## Sn₂MnBa₃O₉ [P-3m1]
HSE06 results
electronic permittivity: 5.07
refractive index: 2.25
birefringence: 0.019
reflectance below the gap: 0.148
electronic polarisability: 27.5 Å³ per formula unit

## W₂TiO₈ [P-3m1]
HSE06 results
calculated band gap: 3.89 eV

## Y₅BTe₄ [I4]
r2SCAN+rVV10 results
formation energy: -1.38 eV/atom

## gamma-AlTi [P4/mmm], dilute solid solution of tellurium
r2SCAN results
remark: it replaces Al
heat of solution at saturation: 1.37 eV
change of volume: 5.9 Å³ per solute atom

## Cu₆GeO₈ [Fm-3m], at 6 GPa
PBEsol+DMFT results
largest lasting moment of a d shell in the paramagnet: 0.785 μB
largest instantaneous moment of a d shell: 0.918 μB

## InVO4 [Cmcm]
HSE06 results
calculated band gap: 4.83 eV

## Zn₃Mn₄Y₂C₃ [C2/c]
r2SCAN results
formation energy: -0.28 eV/atom

## PrPt2 [Fd-3m]
r2SCAN results
formation energy: -1.11 eV/atom

## MnBaSi₂S₆ [C2/c], at 300 K
r2SCAN results
frequency below which heat is carried (50%): 45 cm-1
frequency below which heat is carried (90%): 389 cm-1

## rosiaite-type CaSb₂O₆, pH: 7
a Pourbaix diagram (r2SCAN, with tabulated energies of ions and oxides) results
driving force to decompose in water at pH 7 and 1.23 V: 0.00 eV per atom
share of its atoms other than O and H that dissolve or leave as gas at pH 7 and 1.23 V: 0.00 %
volume of the solids with oxygen that it turns into at pH 7 and 1.23 V, over its own: 0.0

## C₁₀H₈ClN₃O₄ [P-1]
r2SCAN+rVV10 results
mean electron effective mass: 1.90 m_e

## NbZrO₄ [I4₁md]
r2SCAN results
wavelength (dip in reflectance): 710 nm
reflectance (dip in reflectance): 6 %